At the r²SCAN level, NiRh9Ir2 (space group P4/mmm) shows an elastic modulus c11 of 453 GPa, an elastic modulus c12 of 206 GPa, an elastic modulus c13 of 206 GPa, an elastic modulus c33 of 444 GPa, an elastic modulus c44 of 193 GPa and an elastic modulus c66 of 196 GPa.

According to r²SCAN, Dy2Hf2Mo7O28 (space group C2/c) has a V_zz at the Hf nucleus of 8.84 ×10²¹ V/m², a Hf-site field-gradient asymmetry parameter of 0.68, an absolute value of the nuclear quadrupole coupling constant of hafnium of 721 MHz and a max. NQR freq. (Hf) of 147 MHz.

According to r2SCAN+rVV10, RbAgSrI4 (space group P21/m) has a V_zz at the Rb nucleus of -2.22 ×10²¹ V/m², a Rb-site field-gradient asymmetry parameter of 0.40, an absolute value of the nuclear quadrupole coupling constant of rubidium of 7.18 MHz, a max. NQR freq. (Rb) of 3.69 MHz, a V_zz at the Ag nucleus of -1.81 ×10²¹ V/m² and an Ag-site field-gradient asymmetry parameter of 0.83.

According to r²SCAN, MgRh2Ir (space group Imm2) has an imaginary part of the interband dielectric function at 0.5 eV of 78, an imaginary part of the interband dielectric function at 0.75 eV of 70, an imaginary part of the interband dielectric function at 1 eV of 59, an imaginary part of the interband dielectric function at 1.25 eV of 50, an imaginary part of the interband dielectric function at 1.5 eV of 39 and an imaginary part of the interband dielectric function at 2 eV of 33.

At the r2SCAN+U level, CrP4O11 (space group P21/c) shows an energy above the convex hull of 67 meV/atom and a crystallographic density D_x of 2.77 g/cm³.

At the OFR2 level, SrYZn2Ga2 (space group P-3m1) shows a density of states within about 0.4 eV of the Fermi energy of 0.373 states/eV per atom.

At the HSE06+D3 level, SiPH6F (space group R3m) shows a theoretical lowest direct bandgap of 6.483 eV.

According to LDA+SOC, zinc-blende InP (under biaxial strain of +1% in the (110) plane) has a volume of 25.0 Å3/atom. As measured, unstrained InP (F-43m) has a volume of 25.03 Å³/atom (diffraction).

According to r²SCAN, TiTaV2Ge2 (space group P4mm) has a nearest-neighbour V–V distance of 2.53 Å, a V–Ge nearest-neighbor distance of 2.57 Å, a Ta–Ge nearest-neighbor distance of 2.63 Å and a Ti–Ge nearest-neighbor distance of 2.63 Å.

At the r2SCAN, against HSE06's band edges level, interstitial H in BP (space group P42/mnm) shows a donor level below the CBM of 0.50 eV, a deepest defect level measured from the nearest band edge of 0.50 eV and a formation energy of H_i⁺ at the VBM of 2.01 eV.

According to LAK, Eu (space group Im-3m) has a rigidity modulus μ of the isotropic aggregate of 10.6 GPa, an aggregate Young's modulus of 26.9 GPa, an isotropic Poisson's ratio of 0.262, an elastic stiffness coefficient c11 of 24.4 GPa, an elastic stiffness coefficient c12 of 16.0 GPa and an elastic stiffness coefficient c13 of 16.0 GPa. In experiments on Eu (bcc, Im-3m), the shear modulus is 7.9 GPa (300 K), the Young's modulus is 18.2 GPa and the Poisson's ratio is 0.152.

According to r2SCAN + spin-orbit coupling, valence-band holes in Bi2Te2O7 (space group C2/m) has a thermopower at 600 K for a doping level of 1e+18 cm⁻³ of 719 uV/K, a thermopower at 600 K for a doping level of 1e+19 cm⁻³ of 520 uV/K, a thermopower at 600 K for a doping level of 1e+20 cm⁻³ of 322 uV/K and a thermopower at 600 K for a doping level of 1e+21 cm⁻³ of 128 uV/K.

At the r²SCAN level, the (0001) surface of Fe4AlGe (space group P3m1) shows an E_surf of 1.49 J/m^2.

At the HSE06 + spin-orbit coupling level, electron carriers in Ti3Ni4Bi2Sb2 (space group I-42m) shows a thermopower at 900 K for a doping level of 1e+18 cm⁻³ of -96 uV/K, a thermopower at 900 K for a doping level of 1e+19 cm⁻³ of -350 uV/K, a thermopower at 900 K for a doping level of 1e+20 cm⁻³ of -320 uV/K and a thermopower at 900 K for a doping level of 1e+21 cm⁻³ of -149 uV/K.

At the r²SCAN level, PtAg3 (space group I4/mmm) shows a volume of 16.6 Å3/atom.

At the HISS level, Zn2SiO4 (space group Imma) shows a volume of 9.6 Å3/atom. When Zn2SiO4 (R-3) is measured, the volume is 12.46 Å³/atom (diffraction).

At the r²SCAN level, GaB3N3As (space group P3m1) shows a lowest zone-center optical phonon frequency (negative if imaginary) of 111.4 cm^-1.

According to r2SCAN, of the electrons alone, at long wavelengths, LaTaO4 (space group C2/c) has a birefringence magnitude of 0.102 and a RI of 2.076.

According to r2SCAN + spin-orbit coupling, electrons in Ca3Al3NbSi2O14 (space group P321) has a largest ratio of power factor to scattering time at 300 K of 14 ×10¹⁰ W/(m K² s), a largest ratio of power factor to scattering time at 600 K of 15 ×10¹⁰ W/(m K² s) and a largest ratio of power factor to scattering time at 900 K of 13 ×10¹⁰ W/(m K² s).

According to a learned potential, on slabs that it relaxed and DFT didn't, Mn7F16 (space group R-3) has a weighted surface energy ⟨γ⟩ from the Wulff construction (slabs optimised with an ML potential, not with DFT) of 0.41 J/m^2, an area fraction of the dominant facet family in the Wulff shape (MLIP-relaxed slabs, no DFT relaxation) of 88 %, an equilibrium morphology flatness from MLFF-optimised slabs without DFT re-optimisation of 1, an elongation of the equilibrium crystal shape from slabs relaxed with a machine-learned potential rather than DFT of 1.5 and a Wulff particle sphericity Ψ (surface slabs relaxed by a machine-learning force field, not DFT) of 0.83.

At the SCAN+rVV10 level, Mg4TiSiO8 (space group F-43m) shows a volume of 9.8 Å3/atom.

At the r2SCAN+Gutzwiller level, GaIr2O6 (space group P42/mnm) shows a quasiparticle mass renormalisation m*/m_DFT within the Gutzwiller approximation (GA) of 1.07, a Gutzwiller linear specific-heat coefficient γ per f.u. of 10.1 mJ/(mol K²) and an RMS local magnetic moment along one axis on the most magnetic site (Gutzwiller approximation) of 1.37 μ_B.

According to r²SCAN, a (101)-oriented surface of B19 WIr (terminated by W over Ir) has a vacuum work function of 4.60 eV.

At the r²SCAN level, Ta3PdAu (space group I4mm) shows a perceptual lightness L* of 77, an a* coordinate in CIELAB color space of 1, a color parameter b* of -1 and a CIELAB chroma C* of 1.